First-principles data

RhZn (Pm-3m, no. 221) was studied in PET-OMAD-S (machine-learned potential), where its modulus of rigidity (Hill average) equals 81.41 GPa, its Young's modulus (Voigt–Reuss–Hill average) equals 213.7 GPa, its elastic stiffness c11 equals 254.3 GPa, its elastic stiffness c12 equals 157.1 GPa, its elastic stiffness c44 equals 115.1 GPa and its polycrystalline Poisson's ratio ν (Hill average) equals 0.312. delafossite copper gallium oxide (at 5 GPa) was studied in DFT-PBEsol, where its modulus of rigidity (Hill average) equals 61.76 GPa, its Young's modulus (Voigt–Reuss–Hill average) equals 167.0 GPa, its elastic stiffness c11 equals 269.9 GPa, its elastic stiffness c12 equals 101.2 GPa and its elastic stiffness c13 equals 125.0 GPa. beta-HgS (F-43m) (on the lattice of CdS) was studied in Stillinger-Weber (force field), where its modulus of rigidity (Hill average) equals 24.27 GPa, its Young's modulus (Voigt–Reuss–Hill average) equals 65.37 GPa, its elastic stiffness c11 equals 95.42 GPa, its elastic stiffness c12 equals 59.08 GPa, its elastic stiffness c44 equals 29.45 GPa and its polycrystalline Poisson's ratio ν (Hill average) equals 0.347. In experiments on unstrained HgS (cubic, F-43m), the C11 is 81.3 GPa. In experiments on unstrained HgS (β, F-43m), the C12 is 62.2 GPa (300 K) and the C44 is 26.4 GPa (300 K). Within DFT-PBEsol, matlockite-type BaFCl (P4/nmm, no. 129) (at 3 GPa) is found to have a modulus of rigidity (Hill average) of 23.24 GPa, a Young's modulus (Voigt–Reuss–Hill average) of 62.01 GPa, an elastic stiffness c11 of 93.82 GPa, an elastic stiffness c12 of 40.48 GPa and an elastic stiffness c13 of 51.49 GPa. When BaFCl (P4/nmm) at ambient pressure is measured, the C11 is 71.9 GPa (sound velocities), the C12 is 28.2 GPa (sound velocities) and the C13 is 31.9 GPa (sound velocities). Heusler ZrCu2Al was studied in SevenNet-l3i5 (machine-learned potential), where its modulus of rigidity (Hill average) equals 27.99 GPa, its Young's modulus (Voigt–Reuss–Hill average) equals 78.50 GPa, its elastic stiffness c11 equals 161.3 GPa, its elastic stiffness c12 equals 120.4 GPa, its elastic stiffness c44 equals 34.56 GPa and its polycrystalline Poisson's ratio ν (Hill average) equals 0.402. Within SevenNet-0 (machine-learned potential), Ca2WTeO8 (I-4, no. 82) is found to have a modulus of rigidity (Hill average) of 20.67 GPa, a Young's modulus (Voigt–Reuss–Hill average) of 56.38 GPa, an elastic stiffness c11 of 123.0 GPa, an elastic stiffness c12 of 61.10 GPa, an elastic stiffness c13 of 39.47 GPa and an elastic stiffness c33 of 102.5 GPa. Within GFN1-xTB (tight binding), PbRu3O8 (C2/m, no. 12) is found to have a modulus of rigidity (Hill average) of 58.35 GPa, a Young's modulus (Voigt–Reuss–Hill average) of 152.2 GPa, a polycrystalline Poisson's ratio ν (Hill average) of 0.305, an aggregate compressional wave velocity V_P of 5.269 km s⁻¹, a shear sound speed (polycrystalline) of 2.793 km s⁻¹ and an elastic-constant Debye temperature T_D of 408.1 K. Within DFT-PBEsol, magnesium germanium nitride (P3m1, no. 156) (-1.5% biaxial strain in the (0001) plane) is found to have a modulus of rigidity (Hill average) of 72.73 GPa, a Young's modulus (Voigt–Reuss–Hill average) of 188.2 GPa, an elastic stiffness c11 of 277.0 GPa, an elastic stiffness c12 of 112.0 GPa and an elastic stiffness c13 of 72.11 GPa. Within PET-OMAD-S (machine-learned potential), Zr2TaNbN4 (P2_1/m, no. 11) (2 + 2 superlattice) is found to have a modulus of rigidity (Hill average) of 149.4 GPa, a Young's modulus (Voigt–Reuss–Hill average) of 377.6 GPa, a polycrystalline Poisson's ratio ν (Hill average) of 0.264, an aggregate compressional wave velocity V_P of 6.949 km s⁻¹, a shear sound speed (polycrystalline) of 3.936 km s⁻¹ and an elastic-constant Debye temperature T_D of 585.5 K. Within PET-MAD-S 1.6 (machine-learned potential), V2WCN2 (P3m1) is found to have a modulus of rigidity (Hill average) of 233.6 GPa, a Young's modulus (Voigt–Reuss–Hill average) of 557.4 GPa, an elastic stiffness c11 of 592.4 GPa, an elastic stiffness c12 of 162.0 GPa, an elastic stiffness c13 of 112.1 GPa and an elastic stiffness c33 of 778.9 GPa. Within DFT-PBE, rock-salt strontium selenide (Fm-3m, no. 225) is found to have a modulus of rigidity (Hill average) of 27.18 GPa, a Young's modulus (Voigt–Reuss–Hill average) of 66.90 GPa, an elastic stiffness c11 of 93.43 GPa, an elastic stiffness c12 of 15.35 GPa, an elastic stiffness c44 of 21.26 GPa and a largest normal-mode wavenumber at the simulation cell's Brillouin-zone center of 139.8 cm^-1. RuNiSi4 (R-3m) was studied in MACE-MPA-0 (machine-learned potential), where its modulus of rigidity (Hill average) equals 18.14 GPa, its Young's modulus (Voigt–Reuss–Hill average) equals 52.36 GPa, its elastic stiffness c11 equals 172.1 GPa, its elastic stiffness c12 equals 139.0 GPa, its elastic stiffness c13 equals 135.8 GPa and its elastic stiffness c33 equals 234.9 GPa. AlBN2 (R3m, no. 160) was studied in DFT-PBEsol, where its modulus of rigidity (Hill average) equals 141.3 GPa, its Young's modulus (Voigt–Reuss–Hill average) equals 357.3 GPa, its elastic stiffness c11 equals 432.9 GPa, its elastic stiffness c12 equals 174.3 GPa and its elastic stiffness c13 equals 100.8 GPa. Within PET-MAD-S 1.6 (machine-learned potential), InAuCuSn (P3m1, no. 156) is found to have a modulus of rigidity (Hill average) of 18.34 GPa, a Young's modulus (Voigt–Reuss–Hill average) of 51.13 GPa, an elastic stiffness c11 of 93.95 GPa, an elastic stiffness c12 of 79.69 GPa, an elastic stiffness c13 of 59.36 GPa and an elastic stiffness c33 of 142.5 GPa. Within PET-OMAD-S (machine-learned potential), cadmium thiogallate (CdGa2S4) is found to have a modulus of rigidity (Hill average) of 22.51 GPa, a Young's modulus (Voigt–Reuss–Hill average) of 56.82 GPa, an elastic stiffness c11 of 59.41 GPa, an elastic stiffness c12 of 26.12 GPa, an elastic stiffness c13 of 32.74 GPa and an elastic stiffness c33 of 56.63 GPa. Within PET-OMAD-S (machine-learned potential), In2AlAs3 (Imm2, no. 44) is found to have a modulus of rigidity (Hill average) of 27.06 GPa, a Young's modulus (Voigt–Reuss–Hill average) of 70.15 GPa, a polycrystalline Poisson's ratio ν (Hill average) of 0.296, an empirically predicted hardness H_V of 4.087 GPa, an aggregate compressional wave velocity V_P of 4.294 km s⁻¹ and a shear sound speed (polycrystalline) of 2.312 km s⁻¹. Zr3CN (R3m, no. 160) was studied in PET-OMat-S (machine-learned potential) (remark: doubtful: the cell is unstable against strain in DFT), where its modulus of rigidity (Hill average) equals 88.28 GPa, its Young's modulus (Voigt–Reuss–Hill average) equals 224.2 GPa, its elastic stiffness c11 equals 327.0 GPa, its elastic stiffness c12 equals 86.88 GPa, its elastic stiffness c13 equals 80.91 GPa and its elastic stiffness c33 equals 308.5 GPa. delafossite AgInO2 (R-3m) was studied in DFT-PBEsol, where its modulus of rigidity (Hill average) equals 31.58 GPa, its Young's modulus (Voigt–Reuss–Hill average) equals 87.39 GPa, its elastic stiffness c11 equals 172.8 GPa, its elastic stiffness c12 equals 74.08 GPa and its elastic stiffness c13 equals 90.50 GPa. Ca2PI (R-3m) was studied in PET-OMAD-S (machine-learned potential), where its modulus of rigidity (Hill average) equals 21.12 GPa, its Young's modulus (Voigt–Reuss–Hill average) equals 52.42 GPa, its polycrystalline Poisson's ratio ν (Hill average) equals 0.241, its aggregate compressional wave velocity V_P equals 4.227 km s⁻¹, its shear sound speed (polycrystalline) equals 2.469 km s⁻¹ and its elastic-constant Debye temperature T_D equals 266.8 K. Within PET-OMAD-S (machine-learned potential), AlB2-type hafnium diboride is found to have a modulus of rigidity (Hill average) of 207.8 GPa, a Young's modulus (Voigt–Reuss–Hill average) of 477.1 GPa, an elastic stiffness c11 of 538.1 GPa, an elastic stiffness c12 of 47.72 GPa, an elastic stiffness c13 of 127.1 GPa and an elastic stiffness c33 of 364.3 GPa. In the lab, it shows a shear modulus of 228 GPa and a Young's modulus of 500 GPa (AlB2 type). sodium iodide (Fm-3m, no. 225) was studied in PET-OMAD-S (machine-learned potential), where its modulus of rigidity (Hill average) equals 8.70 GPa, its Young's modulus (Voigt–Reuss–Hill average) equals 21.97 GPa, its elastic stiffness c11 equals 33.77 GPa, its elastic stiffness c12 equals 6.21 GPa, its elastic stiffness c44 equals 6.34 GPa and its polycrystalline Poisson's ratio ν (Hill average) equals 0.262. Experimentally, it has a shear modulus of 8.4 GPa, a Young's modulus of 22 GPa, a C11 of 30.3 GPa (NaCl type, single crystal, 298 K), a C12 of 9 GPa (cubic, single crystal, 298 K), a C44 of 7.4 GPa (295 K) and a Poisson's ratio of 0.25 (298.15 K). SrGaGeH (P3m1, no. 156) was studied in PET-OMAD-S (machine-learned potential), where its modulus of rigidity (Hill average) equals 33.07 GPa, its Young's modulus (Voigt–Reuss–Hill average) equals 80.97 GPa, its elastic stiffness c11 equals 120.3 GPa, its elastic stiffness c12 equals 35.76 GPa, its elastic stiffness c13 equals 25.28 GPa and its elastic stiffness c33 equals 58.22 GPa. Within DFT-PBEsol, antifluorite rubidium sulphide (+0.8% biaxial strain in the (001) plane) is found to have a modulus of rigidity (Hill average) of 8.00 GPa, a Young's modulus (Voigt–Reuss–Hill average) of 20.84 GPa, an energy relative to the unstrained structure of 0.007 meV/atom, an average in-plane stress (σ_xx + σ_yy)/2 (tensile > 0) of 0.277 GPa and a polycrystalline Poisson's ratio ν (Hill average) of 0.301. calcium chloride (Fm-3m, no. 225) was studied in DFT-PBEsol, where its modulus of rigidity (Hill average) equals 14.90 GPa, its Young's modulus (Voigt–Reuss–Hill average) equals 40.12 GPa, its elastic stiffness c11 equals 95.13 GPa, its elastic stiffness c12 equals 17.73 GPa and its elastic stiffness c44 equals 6.85 GPa.